DFT results

- TaO [R-3m], at 8 GPa: r²SCAN lattice constant a 2.779 Å, lattice constant c 9.587 Å, density 15.30 g/cm³, mean distance to the nearest neighbour 2.264 Å, shortest distance from Ta to its first shell of neighbours 2.264 Å, longest distance from Ta to its first shell of neighbours 2.264 Å
- PdNiAu6 [I4/mmm], -1% biaxial strain in the (001) plane: r²SCAN lattice constant a 4.059 Å, lattice constant c 15.88 Å, density 17.10 g/cm³, mean distance to the nearest neighbour 2.777 Å, shortest distance from Au to its first shell of neighbours 2.746 Å, longest distance from Au to its first shell of neighbours 2.941 Å
- W3SnS7Se [P3m1]: r2SCAN+D3(BJ) lattice constant a 3.283 Å, lattice constant c 24.84 Å, density 6.974 g/cm³, mean distance to the nearest neighbour 2.458 Å
- ScAlCO [P63mc], +0.8% uniaxial strain along [1-100]: r²SCAN lattice constant a 3.266 Å, lattice constant c 10.18 Å, density 3.547 g/cm³, mean distance to the nearest neighbour 1.950 Å, shortest distance from C to its first shell of neighbours 2.039 Å, longest distance from C to its first shell of neighbours 2.048 Å
- Mg2Si [Fm-3m], [111] axis strained uniaxially by +2.4%: r²SCAN lattice constant a 6.363 Å, density 1.978 g/cm³, mean distance to the nearest neighbour 2.740 Å, shortest distance from Si to its first shell of neighbours 2.740 Å, longest distance from Si to its first shell of neighbours 2.801 Å, mean transverse strain -0.374 %; vs experiment: unstrained Mg2Si (cubic, Fm-3m): density = 1.94 g/cm³ (298 K); unstrained Mg2Si (fluorite, Fm-3m): a = 6.39 Å (X-ray powder diffraction)
- VMoO5 [Cm]: r²SCAN lattice constant a 9.373 Å, lattice constant b 3.724 Å, lattice constant c 6.383 Å
- Ge5Si4C [Imm2], under biaxial strain of +3% in the (001) plane: r²SCAN lattice constant a 3.871 Å, lattice constant b 3.916 Å, lattice constant c 26.26 Å, density 4.067 g/cm³, mean distance to the nearest neighbour 2.319 Å, shortest distance from Ge to its first shell of neighbours 2.233 Å
- Nb3Ni4 [I4/mmm], under biaxial strain of +1.5% in the (110) plane: r²SCAN lattice constant a 3.159 Å, lattice constant c 19.66 Å, density 8.694 g/cm³, mean distance to the nearest neighbour 2.567 Å, shortest distance from Nb to its first shell of neighbours 2.565 Å, longest distance from Nb to its first shell of neighbours 3.202 Å
- Cd5SSe2Te2 [Cm], phosphorus-on-selenium substitution (site 1 of 2), 1 out of 6: r²SCAN lattice constant a 14.67 Å, lattice constant b 4.360 Å, lattice constant c 10.85 Å, mean distance from the doped site to its 4 nearest neighbours 2.497 Å, change in volume per atom -0.924 %
- H4SnN2F2 [C2/m]: r2SCAN+D3(BJ) lattice constant a 10.68 Å, lattice constant b 3.267 Å, lattice constant c 4.991 Å, density 3.764 g/cm³, mean distance to the nearest neighbour 1.314 Å, β of the conventional cell 106.9 °; vs experiment: a = 10.702, c = 5.05 Å (powder diffraction, on the paper's own axes)
- ZnGeO3 ilmenite, niobium-on-germanium substitution, Nb doping level: 12.5%: r²SCAN lattice constant a 5.020 Å, lattice constant c 13.84 Å, mean distance from the doped site to its 6 nearest neighbours 2.040 Å, change in volume per atom 2.056 %
- TiCoPdGa [I-4m2]: r²SCAN lattice constant a 3.892 Å, lattice constant c 7.088 Å
- SrSc2S3O [Cmc2_1], under biaxial strain of +0.75% in the (001) plane: HSE lattice constant a 3.660 Å, lattice constant b 11.84 Å, lattice constant c 12.78 Å, density 3.474 g/cm³, mean distance to the nearest neighbour 2.403 Å, shortest distance from Sr to its first shell of neighbours 2.880 Å
- Hf5RhRu4 [P4/mmm], under biaxial strain of +1% in the (001) plane: r²SCAN lattice constant a 3.269 Å, lattice constant c 15.96 Å, density 13.62 g/cm³, mean distance to the nearest neighbour 2.801 Å, shortest distance from Rh to its first shell of neighbours 2.811 Å, longest distance from Rh to its first shell of neighbours 2.811 Å
- MnCo3Pt2Ni2 [P-4m2], at 4 GPa: GGA-PBEsol lattice constant a 3.613 Å, lattice constant c 7.200 Å, density 13.06 g/cm³, mean distance to the nearest neighbour 2.522 Å
- Ba6SSe3Te2 [C2/m]: r²SCAN lattice constant a 20.82 Å, lattice constant b 4.770 Å, lattice constant c 9.569 Å
- Cu5Si [Amm2]: r²SCAN lattice constant a 4.101 Å, lattice constant b 2.656 Å, lattice constant c 12.82 Å, density 8.226 g/cm³, mean distance to the nearest neighbour 2.494 Å; vs experiment: Cu5Si (cubic, P4332): density = 7.9 g/cm³
- Ba2GdNbO6 [I4/m]: r2SCAN+D3 lattice constant a 5.972 Å, lattice constant c 8.541 Å; vs experiment: a = 5.994, c = 8.511 Å (tetragonal)
- In16P4SnAs11 [P2]: r²SCAN lattice constant a 8.561 Å, lattice constant b 12.30 Å, lattice constant c 8.565 Å
- Ru2Co3Si10 [R-3m]: r²SCAN lattice constant a 3.752 Å, lattice constant c 49.52 Å, density 5.444 g/cm³, mean distance to the nearest neighbour 2.291 Å, shortest distance from Co to its first shell of neighbours 2.238 Å, longest distance from Co to its first shell of neighbours 2.327 Å
- CrPt5 [P4/mmm], +1% biaxial strain in the (001) plane: GGA-PBEsol lattice constant a 2.734 Å, lattice constant c 11.64 Å, density 19.61 g/cm³, mean distance to the nearest neighbour 2.669 Å, shortest distance from Pt to its first shell of neighbours 2.605 Å, longest distance from Pt to its first shell of neighbours 2.832 Å
- Sb4SSe3Te2 [R3m]: HSE06+D3 lattice constant a 4.067 Å, lattice constant c 59.10 Å, density 5.952 g/cm³, mean distance to the nearest neighbour 2.846 Å, shortest distance from Se to its first shell of neighbours 2.784 Å, longest distance from Se to its first shell of neighbours 2.990 Å
- TiIr2 [C2/m], Fe substituting for Ir (next to 7 Ir and 5 Ti), 1 in 24: r²SCAN lattice constant a 8.588 Å, lattice constant b 3.883 Å, lattice constant c 5.418 Å, mean distance from the doped site to its 12 nearest neighbours 2.727 Å, change in volume per atom -0.279 %
- WCr5 [Cmmm]: r²SCAN (remark: doubtful) lattice constant a 4.209 Å, lattice constant b 12.66 Å, lattice constant c 2.984 Å, density 9.270 g/cm³, mean distance to the nearest neighbour 2.563 Å, mean distance from W to its 8 nearest neighbours 2.586 Å